Calculated properties

Compound; Symmetry; Case; Theory; Remark; top zone-centre optical mode [cm⁻¹]; measured
CuLi5O4; C2/m; -0.5% equibiaxial strain in (100); PBEsol; without LO-TO splitting; 641; -
Ag3La2Si; Pmm2; -; SevenNet-l3i5 (machine-learned potential); without LO-TO splitting; 237; -
TaBiBa2O6; C2/m; -; r2SCAN; without LO-TO splitting; 774; -
bismuth tellurobromide (BiTeBr); P63mc; -; rev-vdW-DF2; without LO-TO splitting; 162; BiTeBr (ambient-pressure layered phase, BiTeI type, P3m1): highest zone-centre phonon 152 cm⁻¹ (single crystal, 300 K, Raman spectroscopy)
RuMn2Si; F-43m; -; PET-OMat-S (machine-learned potential); without LO-TO splitting; 322; -
HgMgS2; P3m1; -; r2SCAN; without LO-TO splitting; 328; -
ZrLiRbF6; P312; -; PET-MAD-S 1.6 (machine-learned potential); without LO-TO splitting; 569; -
Mg3Ni2Ga; Fd-3m; -; r2SCAN; without LO-TO splitting; 302; -
ScNb2Mn3; P4/mmm; at 8 GPa; MACE-MPA-0 (machine-learned potential); without LO-TO splitting; 259; -
IrSc2BiO8; Cmmm; -; r2SCAN; without LO-TO splitting; 759; -
SrBaF4; P4/mmm; -; r2SCAN; without LO-TO splitting; 340; -
ZnZr5; P-62m; shear strain of +0.75% between the [1-100] and [11-20] directions; MACE-MPA-0 (machine-learned potential); without LO-TO splitting; 153; -
magnesium orthovanadate (Mg3V2O8); Cmce; (100) in-plane biaxial strain of +1.5%, no out-of-plane cell relaxation; r2SCAN; without LO-TO splitting; 915; -
Pb3Zr2TiO9; Cm; -; r2SCAN; without LO-TO splitting; 727; -
CuCo2Nb; P4/mmm; -; HSE06; "doubtful: a missing or small moment may come from starting with too little spin, or none; without LO-TO splitting"; 272; -
In4GaAl3P8; I-4m2; -; PBEsol; without LO-TO splitting; 414; -